A pair made of interstitial O and interstitial O in monoclinic InGaZnO₄ in P2/m (ordered alloy structure) was studied in PBE0 (remark: O_i–O_i(-4) may not be converged; at or just beyond a band edge in HSE06), where its (2-/4-) charge transition level above the VBM equals 3.39 eV.
In the lab, (CH6N3)(BF4) (R3m) shows an optical gap of 6.42 eV (UV transmission cut-off edge). rhombohedral (CH₆N₃)(BF₄) in R3m was studied in r2SCAN+rVV10, where its calculated band gap equals 6.2 eV.
Within r2SCAN, monoclinic NiRh₄Zn in C2/m is found to have a density of states at the Fermi level of 1.29 per eV per atom.
Within HSE06 with spin–orbit coupling, holes in BaLaCuTe2Se in Cmcm is found to have a highest power factor normalised by the relaxation time at room temperature of 6.5 ×10¹⁰ W/(m K² s), a highest power factor normalised by the relaxation time at 600 K of 17 ×10¹⁰ W/(m K² s) and a highest power factor normalised by the relaxation time at 900 K of 26 ×10¹⁰ W/(m K² s).